Calculated properties

[r2SCAN+rVV10] zinc-blende SSn: ρ_calc = 3.74 g/cm³, ΔE vs. competing phases = 445 meV per atom, E_coh = 3.35 eV atom⁻¹, N(EF) = 0.07 per eV per atom; vs lab value: SSn (Pnma): density = 5.08 g/cm³ (288 to 298 K), cohesive energy = 682 kJ/mol (heats of formation)
[HSE06] NaInSnO4 in Pnma: theoretical lowest direct bandgap = 2.82 eV
[r2SCAN+rVV10] CdI2-type GeTe2: E_form = 0.08 eV atom⁻¹
[r2SCAN+rVV10] Te4Tl2Zn in I-42d, no. 122: modulus of rigidity = 9 GPa, modulus of elasticity in tension = 23 GPa
[r²SCAN] CHfNb in R3m, no. 160: resistivity–mean free path product in the basal plane = 12.48 10⁻¹⁶ Ω m², ρλ figure of merit for c-axis transport = 8.376 10⁻¹⁶ Ω m²
[HSE06] BaF8MgPb2 in P4mm, no. 99: theoretical band gap Eg = 5.48 eV
[r2SCAN+rVV10] BrLaO in P4/nmm, no. 129: V/N = 21.2 Å³/atom; vs lab value: volume = 21.31 Å³/atom (diffraction)
[PBE] Y2Mg5Pt5Sn3 in P3m1: theoretical band gap Eg = 0.00 eV